Calculated properties

Formula, Space group, System, Theory, Remark, Result, observed
CsHgCoF6, "I-4m2, #119", -, r²SCAN+U, -, formation energy -2.2 eV/atom, -
SnS2O6F2, "P21/c, #14", -, HSE06 hybrid DFT, -, calculated least direct gap 5.80 eV, -
BiCuOTe, "P4/nmm, #129", -, HSE06 hybrid DFT, -, calculated band gap 0.4 eV, band gap = 0.4 eV (approximate value)
TiCl2, R-3m, -, HSE06+D3, -, magnetic moment 0.0 μB/atom, -
benitoite-type KZnP3O9, -, -, r2SCAN meta-GGA, -, density 3.03 g/cm³; energy above competing phases 12 meV/atom; cohesive energy 5.02 eV/atom, -
Tl3CoCl5, "P2221, #17", -, r²SCAN+U, -, calculated least direct gap 3.07 eV, -
TiW2B4, "Immm, #71", -, DFT (PBEsol), -, density 11.54 g/cm³; states at Fermi level 0.32 per eV per atom, -
Sc2InYN4, "Cmmm, #65", -, mBJ, doubtful, hole mass (harmonic mean over directions) 0.627 m_e, -
Th2Re3Al, P63/mmc, -, r2SCAN meta-GGA, -, logarithmic mean energy of the phonons that couple in r2SCAN 10.6 meV; London penetration depth without defects in r2SCAN 81 nm; coherence length without defects 101 nm; spread of the superconducting gap over the Fermi surface in r2SCAN 31 %; product of λ and the phonons' mean square energy in r2SCAN 122 meV², -
GeSi3, P-4m2, -2.4% biaxial strain in the (001) plane, Tersoff (force field), -, "energy relative to the unstrained cell 11.18 meV/atom; mean in-plane stress, positive in tension -3.659 GPa", -
CaInBr3, "Cmcm, #63", -, "r²SCAN, of the electrons alone, at long wavelengths", -, refractive index 1.979; birefringence 0.013, -
Zn2SeTe, "P-4m2, #115", +3% [001] uniaxial strain, DFT (PBEsol), -, "hole mass (harmonic mean over directions) 0.177 m_e; energy relative to the unstrained cell 3.102 meV/atom; uniaxial stress, positive in tension 1.452 GPa", -
AlB2N2P, "P3m1, #156", -, DFT (PBEsol), without LO-TO splitting, highest zone-center phonon 1038 cm-1, -
Ni7Pb4As6, "R-3m, #166", -, r2SCAN meta-GGA, -, formation energy -0.2 eV/atom, -
AgSn4Sb5, "R-3m, #166", -, "a learned potential, which relaxed it where DFT didn't", -, "volume, as a learned potential alone relaxes it 26.77 Å³ per atom; formation energy, as a learned potential alone relaxes it 0.015 eV per atom; energy above rivals, as a learned potential alone relaxes it 44 meV per atom", -
gamma′-TaCo3, -, -, r2SCAN meta-GGA, -, volume 12 Å³/atom, volume = 12.36 Å³/atom (diffraction)
Al2AsSb, "P-4m2, #115", under biaxial strain of +2% in the (001) plane, PBEsol+SOC, -, lowest optical phonon at the zone centre (negative if imaginary) 75.96 cm⁻¹, -
Ca2BiVO6, Cmc21, -, r2SCAN meta-GGA, -, formation energy -2.7 eV/atom, -
TiO2(B), "C2/m, #12", "under biaxial strain of -3% in the (001) plane, other dimensions fixed", GFN1-xTB (tight binding), -, "energy relative to the unstrained cell 22.77 meV/atom; mean in-plane stress, positive in tension -12.43 GPa", -
ZrBe2, P6/mmm, -, DFT (PBE), -, formation energy -0.2 eV/atom, -
Cs4RbAu5, I4/m, -, DFT (PBE), -, density 5.32 g/cm³; energy above competing phases 16 meV/atom; cohesive energy 2.19 eV/atom, -
wadeite-type K2Si4O9, -, -, r2SCAN meta-GGA, -, magnetic moment 0.0 μB/atom, -
ZnSe, "P63/mmc, #194", -, r2SCAN meta-GGA, -, volume 19 Å³/atom, ZnSe (F-43m): volume = 22.55 Å³/atom (diffraction)
Mg2Ge, "I4/mcm, #140", -, SCAN, doubtful: it includes the strain energy of another functional's geometry, formation energy -0.1 eV/atom, Mg2Ge (Fm-3m): formation enthalpy = -27.53 kcal/mol (298 K)
VTaNbC3, "I4mm, #107", -, DFT (PBEsol), -, lowest optical phonon at the zone centre (negative if imaginary) 157.7 cm⁻¹, -
NaNi2S2, "I4/mmm, #139", -, r²SCAN+rVV10, -, magnetic moment 0.0 μB/atom, -
Lu4O3(PO4)2, P1, -, DFT (PBE), -, formation energy -3.0 eV/atom, -
BeAl3, "Pm-3m, #221", -, r²SCAN with the coupling to phonons, -, Sommerfeld coefficient γ in r2SCAN 5.47 mJ/(mol K²), -
Heusler ScAu2Al, -, -, DFT (PBEsol), -, volume 17 Å³/atom, -
Mn5(NH3)2Se5, Imm2, -, r²SCAN+rVV10, -, magnetic moment 0.0 μB/atom, -
Ta2HfC3, "I4/mmm, #139", -, r2SCAN meta-GGA, -, bulk modulus 307 GPa, -
Ba3Sr, "Pm-3m, #221", -, PBEsol with the coupling to phonons, -, Sommerfeld coefficient γ 30.79 mJ/(mol K²), -